tetragonal ordered PtSe0.25S0.75 (space group I-42m), temperature: 300 by r2SCAN meta-GGA -> Tr(κ_L)/3 of the isotopically pure material at 300 K (BTE, r2SCAN functional) 49.20 W/(m·K), off-diagonal fraction κ_OD/κ_L at 300 K (BTE, r2SCAN) 0.0 %, four-phonon contribution to the total scattering rate of heat-carrying phonons at 300 K (BTE, r2SCAN) 10 %
cubic strontium difluoride (space group Fm-3m) by r2SCAN meta-GGA -> theoretical bandgap energy 7.63 eV
cubic LiGa2 (space group F-43m) by r2SCAN meta-GGA -> theoretical bandgap energy 0.00 eV
rhombohedral Li9Hg (space group R-3m) by r2SCAN meta-GGA -> formation energy per atom -0.11 eV atom⁻¹
KYAs2O7 (space group C2) by HSE06 hybrid DFT -> theoretical minimum vertical gap between the valence and conduction bands 5.93 eV
Y2Ni2I (space group P63/mmc) by r2SCAN meta-GGA -> theoretical density 6.05 g cm⁻³, E_hull (compound itself excluded from the hull) 12 meV/atom, cohesive energy 4.48 eV atom⁻¹, total density of states (TDOS) at E_F 0.82 per eV per atom
trigonal calcium zinc oxysulfide (space group P3m1) by r2SCANh -> theoretical bandgap energy 3.97 eV; vs measured: CaZnOS (P63mc): band gap 3.7 eV (experimental value quoted from Sambrook et al. 2007)
orthorhombic CeRuGa2 (space group Cmcm) by DFT (PBE) -> total magnetic moment per atom 0.00 μB/atom
tetragonal Cs4Co3O8 (space group P-4) by r2SCAN+U -> theoretical density 4.63 g cm⁻³, E_hull (compound itself excluded from the hull) 158 meV/atom
rhombohedral NiBO3 (space group R-3) by r2SCAN meta-GGA -> theoretical density 4.74 g cm⁻³, cohesive energy 5.65 eV atom⁻¹
tetragonal InAl2Sb2As (space group I-4m2) by LDA (VWN) -> theoretical smallest direct gap 0.264 eV
rhombohedral Sr4ON2 (space group R-3m) by r2SCAN+rVV10 -> theoretical density 4.21 g cm⁻³, E_hull (compound itself excluded from the hull) 77 meV/atom, cohesive energy 4.20 eV atom⁻¹, total density of states (TDOS) at E_F 0.36 per eV per atom
rhombohedral ZrSiC2 (space group R3m), +1.5% uniaxial strain along [0001] by GW (G0W0 from PBEsol) -> theoretical bandgap energy 1.34 eV
monoclinic ordered In0.75Al0.25N (space group Pm), In_Al^0 center, 32-atom cell by r2SCAN meta-GGA -> mean outward NN displacement Δr around the defect 0.221 Å, maximum atomic displacement in the host lattice 0.235 Å
orthorhombic BaSrPb (space group Pnma) by HSE06 hybrid DFT -> theoretical bandgap energy 0.46 eV
orthorhombic MnFeCl4 (space group P21212) by r2SCAN+U -> theoretical density 3.18 g cm⁻³, E_hull (compound itself excluded from the hull) 21 meV/atom